Calculated properties

Ce2Hf2O7 (space group Fd-3m) by r²SCAN+U -> electron effective mass m* 9.60 m_0
ZrSnO4 (space group I-4m2) by r2SCAN -> rate of change of the band gap with pressure 42.0 meV/GPa, computed bandgap volume deformation potential αV -7.46 eV, computed derivative of the smallest direct gap with respect to ln V -9.39 eV, modulus of hydrostatic compression 177 GPa
Mn4BiSb3 (space group Pmm2) by r2SCAN -> elastic stiffness constant C44 44.9 GPa, elastic stiffness constant C55 25.7 GPa, elastic stiffness constant C66 45.0 GPa
TiAg4 (space group Immm) by PBEsol (remark: doubtful: it relaxed to a cell whose proportions differ from the given one's by over 8%) -> average volume per atom 16.4 Å³ per atom
Sc2NiSi3 (space group Fmmm) by r2SCAN -> rigidity modulus 75.9 GPa, elastic modulus 187 GPa, transverse contraction ratio 0.24, mass density 3.97 g/cm^3, modulus of hydrostatic compression 110 GPa, universal anisotropy index A^U 0.38
YAgCr2O8 (space group I-4), electrons by r²SCAN + SOC (remark: The undoped crystal's own electrons and holes change the coefficient by 10 μV/K or more up to 10¹⁸ per cm³ at 900 K, and the second set's often at heavier doping and lower temperature too. Those values hang on the gap, and on giving electrons and holes the same relaxation time. r2SCAN usually makes a gap too narrow. HSE06 gives these bands a gap of 2.37 eV) -> (PF/τ)_max (300 K) 7.3 ×10¹⁰ W/(m K² s), (PF/τ)_max (600 K) 15 ×10¹⁰ W/(m K² s), (PF/τ)_max (900 K) 21 ×10¹⁰ W/(m K² s)
Ga2TaNb3O12 (space group Cmm2) by r2SCAN -> E_form -2.67 eV/atom
CoPtCl6 (space group C2/c) by r²SCAN+U+rVV10 -> average spin moment per Co atom including induced moments 3 μ_B
niobium monoboride (NbB) (space group Pnma) by PBEsol -> average volume per atom 11.2 Å³ per atom; vs experimental value: NbB (Cmcm): volume 11.39 Å³/atom (diffraction)
NbAs(001) grown on Ti2O3(11-20) by r²SCAN+rVV10 -> minimum distance across the interface d_min 2.13 angstrom
glassy Si-La-Sr-O (cation ratio Si:La:Sr = 66:29:5) by r2SCAN (remark: a learned potential made the glass) -> static relative permittivity 10.303
ScGeO (space group P4/nmm), (100) facet, top layer half a layer of ScGeO, then ScGeO by r2SCAN -> isotropic surface stress f (tensile positive) 1.0 N/m
Cs3TlAs2 (space group Ibam) by r²SCAN+rVV10 -> energy above the hull (EAH) 30 meV per atom, E_coh 2.30 eV/atom, mass density 5.18 g/cm^3, heat of formation with spin-orbit effects included -0.498 eV/atom
cubic scandium(III) oxide, oxygen-site vacancy adjacent to aluminum on the scandium site by HSE06 (remark: at or just beyond a band edge in HSE06) -> (1-/2-) CTL above the VBM 5.71 eV, (1-/2-) CTL below the CBM -0.01 eV
Ga2O3, Ga migration by the vacancy mechanism, β-phase, charge -3 by CCSD(T) embedded in RPA+ (remark: not checked against measurements) -> migration energy for a next-nearest-neighbour jump of 3.11 Å 2.47 eV
RbSn2(PO4)3 (space group R-3), C on O's site, site 18f at 0.04 0.22 0.2, in the growth that favours it most by r²SCAN with HSE06 band edges -> formation energy E_f of the defect with charge +1 for a Fermi level at the top of the valence band 2.71 eV, formation energy E_f of the defect with charge -1 for a Fermi level at the top of the valence band 8.41 eV, formation energy E_f of the defect with charge -2 for a Fermi level at the top of the valence band 13.24 eV